First-principles data

Crystal & Space group & Case & Theory & Remark & Result & experiment \\
\hline
VSe2 & Cmce & - & r2SCAN+rVV10 & - & distance to the convex hull 8 meV per atom; crystal binding energy relative to isolated atoms 4.29 eV per atom; ρ 5.59 g/cm^3 & - \\
NpH3 & Cmc21 & - & r²SCAN & - & electron effective mass along c 0.81 m₀; electron effective mass along b 1.8 m₀; electron effective mass m$_e$* along the a direction 3.0 m₀ & - \\
intermetallic CoPt$_3$ & No. 139 & - & r²SCAN & - & total DOS at the Fermi energy calculated with SOC 1.03 per eV per atom; SOC-corrected cohesive energy 5.10 eV per atom & - \\
CoNaO$_8$S$_2$ & No. 12 & - & r2SCAN+U shifted to the HSE06 gap & - & computed onset energy in excess of the band gap E$_g$ 0.15 eV; energy at which direct absorption first reaches 10 per micrometre 2.58 eV; linear absorption coefficient (direct transitions, 589 nm) 0.00 per μm; maximum theoretical PV efficiency for a 0.5-micrometer-thick absorber (direct absorption only) 14.1 % & - \\
C19H18O2 & Cc & - & r2SCAN+rVV10 & - & nearest-neighbour H–O distance 0.99 angstrom; nearest-neighbour C–H distance 1.08 angstrom; NN C–C separation 1.37 angstrom & - \\
intermetallic Sc$_3$Pd$_2$Ag$_4$ & No. 15 & - & r²SCAN & - & electric field gradient V$_{zz}$ at Pd 11.3 ×10²¹ V/m²; Pd quadrupolar asymmetry parameter η$_Q$ 0.57; magnitude of C$_Q$(Pd) 180 MHz; max. NQR freq. (Pd) 51.1 MHz & - \\
δ-Al$_3$Ni$_2$ & - & v$_{\mathrm{Al}}^{0}$, under Al-rich growth conditions, 1a site at x = 0, y = 0, z = 0 & r²SCAN & - & unrelaxed formation energy E$_f$ 3.35 eV; variation of the total magnetic moment 0.0 Bohr magnetons & - \\
Mg2Pd2Au & C2/m & - & r²SCAN & - & N_4d(E$_F$) of Pd in states/(eV·Pd atom) 0.20; N_5d(E$_F$) of Au in states/(eV·Au atom) 0.063 & - \\
TiFeAl & Cmcm & - & r²SCAN & - & total magnetic moment per atom 0.4 μB/atom & - \\
intermetallic VCr & No. 65 & (010) face, 8.3 Å thick film & LDA & doubtful: it includes the strain energy of another functional's geometry & surface energy 3.3 J/m^2 & - \\
melt-quenched amorphous silicon aluminum boron oxynitride (Si$_{0.65}$Al$_{0.3}$B$_{0.05}$O$_{0.627}$N$_{0.798}$) & - & - & r2SCAN+rVV10 & a learned potential made the glass & longitudinal sound velocity 8.86 km s⁻¹; S-wave velocity 5.04 km s⁻¹ & - \\
Cs$_2$NaCuF$_6$ (cesium sodium copper fluoride) & No. 225 & - & r²SCAN & - & bulk modulus 43 GPa & - \\
intermetallic Hf$_6$PdGa$_2$ & No. 189 & - & HSE & doubtful: it includes the strain energy of another functional's geometry & E$_{form}$ -0.5 eV per atom & - \\
orthorhombic IrGe(101) on top of cubic LiI(111) & - & - & r2SCAN+rVV10 & - & shortest interatomic distance across the interface 2.66 angstrom; interfacial dipole shift 1.41 eV & - \\
Ga$_2$Li$_2$SSe$_3$ & No. 5 & - & GGA-PBEsol & - & average distance from the Li site to its 4 nearest neighbors 2.497 angstrom & - \\
Ag$_2$MgGaTe$_4$ (silver magnesium gallium telluride) & No. 82 & - & r2SCAN+rVV10 & - & stiffness coefficient c$_{11}$ 51.2 GPa; stiffness coefficient c$_{12}$ 42.5 GPa; stiffness coefficient c$_{13}$ 42.5 GPa; stiffness coefficient c$_{33}$ 51.8 GPa; stiffness coefficient c$_{44}$ 11.3 GPa; stiffness coefficient c$_{66}$ 12.8 GPa & - \\
CuBSeS & I212121 & at 300 K & r²SCAN & - & heat-carrier mean free path (median) 120 nm; median group velocity of heat-carrying phonons 3.1 km s⁻¹; median relaxation time τ of the heat carriers 33 ps & - \\
MgHgTe$_2$ (magnesium mercury telluride) & No. 156 & - & r2SCAN+rVV10 and r2SCAN & - & mean ε$_∞$ 8.17 & - \\
Ta$_2$O$_5$ (tantalum oxide) & No. 5 & - & r²SCAN & - & distance to the convex hull 413 meV per atom; crystal binding energy relative to isolated atoms 6.98 eV per atom; ρ 9.34 g/cm^3; E$_{form}$ (SOC) -2.671 eV per atom & Ta2O5 (orthorhombic): density = 8.02 g/cm³ (theoretical density); Ta2O5 (phase not stated): cohesive energy = 7.16 eV per atom (atomization enthalpy at 298 K, from measured heats, thermochemical cycle), formation enthalpy = -2060 kJ/mol \\
Sr2SeTe & R-3m & - & HSE & - & computed E$_g$ (direct) 3.249 eV & - \\
K$_4$Ti$_2$(O$_2$)$_2$F$_8$·H$_2$O & No. 15 & - & r²SCAN & - & average K Bader charge 0.90 e; average Ti Bader charge 2.40 e; average O Bader charge -0.73 e; average H Bader charge 0.61 e; average F Bader charge -0.75 e & - \\
Zr10Ir3Pt3 & P-62m & - & r²SCAN & - & stiffness coefficient c$_{11}$ 227 GPa; stiffness coefficient c$_{12}$ 141 GPa; stiffness coefficient c$_{13}$ 129 GPa; stiffness coefficient c$_{33}$ 232 GPa; stiffness coefficient c$_{44}$ 37.9 GPa & - \\
intermetallic MgZrRh$_2$ & No. 225 & - & r²SCAN & - & reflectance at 450 nm 44 %; reflectance at 550 nm 46 %; reflectance at 633 nm 37 %; reflectance at 650 nm 44 % & - \\
intermetallic NiCuSn$_4$ & No. 123 & - & r²SCAN & - & bulk modulus 82 GPa & - \\
orthorhombic K$_3$S$_4$Sb & - & - & optB86b-vdW & without LO-TO splitting & highest Γ-point phonon frequency 357 cm^-1 & highest zone-centre phonon = 390 cm⁻¹ (powder, Raman) \\
V3Re2Al & P4/mmm & - & PET-OMat-S (machine-learned potential) & - & polycrystalline shear modulus in the Voigt-Reuss-Hill approximation 99.68 GPa; polycrystalline Young's modulus (Hill) 258.5 GPa; elastic tensor component C$_{11}$ 352.9 GPa; elastic tensor component C$_{12}$ 153.7 GPa; elastic tensor component C$_{13}$ 157.8 GPa; elastic tensor component C$_{33}$ 275.6 GPa & - \\
AlAsSZn & No. 160 & Mg$_{\mathrm{Al}}$ & r2SCAN with HSE06 band edges & - & acceptor level (0/-1) above E$_v$ 0.17 eV; acceptor level (0/-1) below E$_c$ 2.10 eV & - \\
As$_2$BiTe$_3$Y$_6$ & No. 12 & - & r2SCAN+rVV10 & - & average Y Bader charge 1.71 e; average Bi Bader charge -1.73 e; average As Bader charge -2.07 e; average Te Bader charge -1.46 e & - \\
Ca$_3$Al$_2$As$_4$ (calcium aluminum arsenide) & No. 15 & - & r²SCAN & - & frequency of the strongest IR mode 339 cm^-1; intensity of the strongest IR band 529 km/mol; total intensity of the IR-active modes 3766 km/mol; highest polar LO phonon frequency 367 cm^-1 & - \\
Sr$_2$AlSi$_2$ (strontium aluminum silicide) & No. 12 & - & r²SCAN & - & NN Si–Si separation 2.34 angstrom; nearest-neighbour Al–Si distance 2.49 angstrom; nearest-neighbour Sr–Si distance 3.15 angstrom & - \\
α-Ti & P63/mmc & - & PET-OMat-S (machine-learned potential) & - & V/N 17 Å³/atom & volume = 17.66 Å³/atom (diffraction) \\
Mg2PtAu & P4/mmm & - & r²SCAN & - & average QTAIM atomic volume of Mg 5.3 Å3; average QTAIM atomic volume of Pt 28.2 Å3; average QTAIM atomic volume of Au 26.9 Å3 & - \\